{"compound": "monoclinic GaAl3PAs3", "space_group": "Pm", "method": "LDA", "volume [Å³/atom]": 21.8}
{"compound": "monoclinic BaCaFeF7", "space_group": "P21/c", "method": "r²SCAN+U", "volume [Å³/atom]": 14.3}
{"compound": "monoclinic Pb2Zn2STe3", "space_group": "Pm", "method": "PBEsol", "volume [Å³/atom]": 29.1}
{"compound": "rhombohedral Pt3Mn4", "space_group": "R3", "system": "at 5 GPa", "method": "MACE-MPA-0 (machine-learned potential)", "remark": "not the ground state", "volume [Å³/atom]": 14.1}
{"compound": "rhombohedral Cs4BaSn3Se9", "space_group": "R3", "method": "r²SCAN+rVV10", "volume [Å³/atom]": 36.1}
{"compound": "tetragonal TaIr4Al3", "space_group": "P4/mmm", "method": "r2SCAN", "volume [Å³/atom]": 14.0}
{"compound": "tetragonal Ti2FeIr2CuGa2", "space_group": "P-4m2", "method": "HSE06", "volume [Å³/atom]": 13.6}
{"compound": "Mg8RuPd2", "space_group": "Immm", "method": "r2SCAN", "volume [Å³/atom]": 18.1}
{"compound": "orthorhombic Hf5ZrZn6", "space_group": "Immm", "method": "r2SCAN", "volume [Å³/atom]": 17.7}
{"compound": "cubic ScMn3C", "space_group": "Pm-3m", "method": "r2SCAN", "volume [Å³/atom]": 13.2}
{"compound": "LaZrOSe2", "space_group": "C2/m", "method": "r2SCAN", "volume [Å³/atom]": 21.4}
{"compound": "hexagonal Ir2Al5", "space_group": "P63/mmc", "method": "r2SCAN", "volume [Å³/atom]": 15.4}
{"compound": "monoclinic Sc6As2Se3S", "space_group": "C2/m", "method": "r2SCAN", "volume [Å³/atom]": 20.0}
{"compound": "InGa2BSb4", "space_group": "Pm", "method": "MACE-MPA-0 (machine-learned potential)", "volume [Å³/atom]": 28.3}
{"compound": "Al6PAs5", "space_group": "P-4m2", "method": "PBEsol", "volume [Å³/atom]": 22.4}
{"compound": "orthorhombic Al5Bi3Se3", "space_group": "Pmm2", "method": "LDA", "volume [Å³/atom]": 28.6}
{"compound": "hexagonal TbHg2", "space_group": "P6/mmm", "method": "r²SCAN+D4", "volume [Å³/atom]": 23.5}
{"compound": "trigonal DyAl2PBr6", "space_group": "P3", "method": "r²SCAN+rVV10", "volume [Å³/atom]": 28.2}
{"compound": "orthorhombic Mn3FeGe2", "space_group": "Ibam", "method": "r2SCAN", "volume [Å³/atom]": 14.6}
{"compound": "orthorhombic TaPt2", "space_group": "Immm", "method": "r2SCAN", "volume [Å³/atom]": 15.8, "lab value": "TaPt2 (Cmcm): volume = 15.90 Å³/atom (diffraction)"}
{"compound": "cubic ZrO2", "method": "optB88-vdW", "volume [Å³/atom]": 11.1, "lab value": "volume = 10.99 Å³/atom (diffraction)"}
{"compound": "monoclinic Ti3GeO8", "space_group": "P2/m", "method": "HSEsol", "volume [Å³/atom]": 9.8}
{"compound": "PtAu", "space_group": "R-3m", "method": "r2SCAN", "volume [Å³/atom]": 16.3}
{"compound": "orthorhombic KAgUS3", "space_group": "Cmcm", "method": "r²SCAN+rVV10", "volume [Å³/atom]": 24.6}
{"compound": "CsHI2", "space_group": "I4/mcm", "method": "r²SCAN+SOC", "volume [Å³/atom]": 42.9}
{"compound": "h-MnScO3", "method": "r2SCAN", "volume [Å³/atom]": 10.9}
{"compound": "Ta6InSb", "space_group": "Pm-3", "method": "r2SCAN", "volume [Å³/atom]": 18.5}
{"compound": "orthorhombic Hf3Si5", "space_group": "Cmcm", "method": "r2SCAN", "volume [Å³/atom]": 16.4}
{"compound": "orthorhombic Na2FeBr4", "space_group": "Cmmm", "method": "r2SCAN", "volume [Å³/atom]": 28.2}
{"compound": "Ca3Y3MnS8", "space_group": "R-3m", "method": "r2SCAN", "volume [Å³/atom]": 23.0}
{"compound": "orthorhombic SrTaO2N", "space_group": "P212121", "method": "HSE06+D3", "volume [Å³/atom]": 12.7}
{"compound": "tetragonal Hf4GaGe", "space_group": "I422", "method": "SevenNet-0 (machine-learned potential)", "volume [Å³/atom]": 19.7}